{"formula": "calcite-type VBO₃", "xc": "r2SCAN+U", "net moment [μB per atom]": 0.4, "expt.": "net moment 0.362 μB/atom (from static magnetisation)"}
{"formula": "CuFeRh₂O₅", "sg": "Cmcm, orthorhombic", "xc": "r2SCAN+U", "remark": "the magnetic order is undecided", "net moment [μB per atom]": 0.4}